Computed values

delafossite ScCuO2 [R-3m], -2.4% uniaxial strain along [1-100]
functional: TPSSh
computed E_g^dir: 3.084 eV
expt.: unstrained ScCuO2 (3-layer polytype, R-3m): optical gap 3.88 eV (powder, UV-vis absorption spectra)

MgZnK₂F₆ [Fm3̄m]
functional: DD-PBE0
computed E_g^dir: 11.76 eV

Ga₂BN₂P [Imm2], ε = +2% along [001], all other strain components zero
functional: HSEsol
computed E_g^dir: 2.184 eV

Mg₂KInS₄ [I4̄2m], lattice parameters set to Mg₂AgInS₄ values
functional: HISS
computed E_g^dir: 4.402 eV